HSE06 predicts that HfSn2TiS8 (space group C2/m) has a unit-cell edge length a of 12.45 Å, a b-axis length of 7.323 Å, a c-axis length of 7.117 Å, a ρ of 4.415 g/cm^3, a mean distance to the closest neighbouring atom of 2.486 Å and a cell angle beta (conventional cell) of 123.3 °.

Experimentally, WSe2 (P63/mmc) at ambient pressure has a density of 9.2 g/cm³. HSE06+D3 predicts that WSe2 (space group P-6m2) (P = 4 GPa) has a unit-cell edge length a of 3.223 Å, a c-axis length of 6.790 Å, a ρ of 9.289 g/cm^3, a mean distance to the closest neighbouring atom of 2.501 Å, a minimum first-shell coordination distance d_min of Se of 2.501 Å and a maximum distance from Se to its first-shell neighbors of 2.501 Å.

r²SCAN predicts that IrAsTe (space group P2_1/c) has a unit-cell edge length a of 6.434 Å, a b-axis length of 6.204 Å and a c-axis length of 6.415 Å.

r²SCAN gives an oxygen substitutional on nitrogen in La9In3N2 (space group P-3m1) (1/4 substitution) a unit-cell edge length a of 7.265 Å, a c-axis length of 8.909 Å, an average nearest-neighbor distance at the 6-coordinate dopant site of 2.556 Å and a change in cell volume per atom of -0.488 %.

r²SCAN predicts that Sb substituting for P in Ga3NP2 (space group Imm2) (1 in 10) has a unit-cell edge length a of 3.666 Å, a b-axis length of 11.05 Å, a c-axis length of 5.133 Å, an average nearest-neighbor distance at the 4-coordinate dopant site of 2.532 Å and a change in cell volume per atom of 2.594 %.

PBEsol gives a nickel substitutional on platinum (site 1 of 4) in V2Pt9Ga (space group P4/mmm) (11.1% Ni doping) a unit-cell edge length a of 3.857 Å, a c-axis length of 11.41 Å, an average nearest-neighbor distance at the 12-coordinate dopant site of 2.687 Å and a change in cell volume per atom of -2.789 %.

r²SCAN gives TaRhCo4 (space group F-43m) a unit-cell edge length a of 6.659 Å.

When SiP (Cmc21) is measured, a = 3.526, b = 20.563, c = 13.666 Å (single crystal, 293 K, single-crystal X-ray diffraction, on the paper's own axes). BLYP predicts that orthorhombic SiP (space group Cmc21) (remark: it relaxed far from the starting structure) has a unit-cell edge length a of 3.597 Å, a b-axis length of 21.015 Å and a c-axis length of 22.933 Å.

In experiments on Tl3PS4 (Pnma), a = 8.733, b = 10.849, c = 8.959 Å (diffraction, on the paper's own axes). rev-vdW-DF2 gives Tl3PS4 (space group Pnma) a unit-cell edge length a of 8.814 Å, a b-axis length of 10.830 Å and a c-axis length of 9.049 Å.

HSE06 gives Hg2Zn3S4Se (space group Cm) a unit-cell edge length a of 13.28 Å, a b-axis length of 3.996 Å, a c-axis length of 9.848 Å, a ρ of 5.864 g/cm^3, a mean distance to the closest neighbouring atom of 2.398 Å and a cell angle beta (conventional cell) of 119.3 °.

r²SCAN predicts that a silver substitutional on lead in Na2PbI4 (space group Cmmm) (1/4 substitution) has a unit-cell edge length a of 9.152 Å, a b-axis length of 12.87 Å, a c-axis length of 4.563 Å, an average nearest-neighbor distance at the 6-coordinate dopant site of 3.019 Å and a change in cell volume per atom of -1.894 %.

r²SCAN predicts that Ba2Pd6AlAs (space group R-3m) has a unit-cell edge length a of 6.684 Å and a c-axis length of 17.03 Å.

rev-vdW-DF2 gives HfVS2Te2 (space group P2/m) a unit-cell edge length a of 6.206 Å, a b-axis length of 3.516 Å, a c-axis length of 6.417 Å, a ρ of 6.525 g/cm^3, a mean distance to the closest neighbouring atom of 2.547 Å and a cell angle beta (conventional cell) of 94.15 °.

HSE06+D3 predicts that TiBr2Cl (space group Amm2) (under biaxial strain of -0.5% in the (100) plane) has a unit-cell edge length a of 5.882 Å, a b-axis length of 11.38 Å, a c-axis length of 6.722 Å, a ρ of 3.588 g/cm^3, a mean distance to the closest neighbouring atom of 2.464 Å and a minimum first-shell coordination distance d_min of Br of 2.503 Å.

In experiments on Hf2Ge (I4/mcm), a = 6.58, c = 5.37 Å (CuAl2 type). r²SCAN predicts that Hf2Ge (space group I4/mcm) has a unit-cell edge length a of 6.606 Å and a c-axis length of 5.277 Å.

In experiments on Tb4GaSbS9 (Aea2), a = 13.53, b = 13.85, c = 14.05 Å (293 K, diffraction, on the paper's own axes). PBE predicts that Tb4GaSbS9 (space group Aea2) has a unit-cell edge length a of 13.579 Å, a b-axis length of 13.919 Å and a c-axis length of 14.244 Å.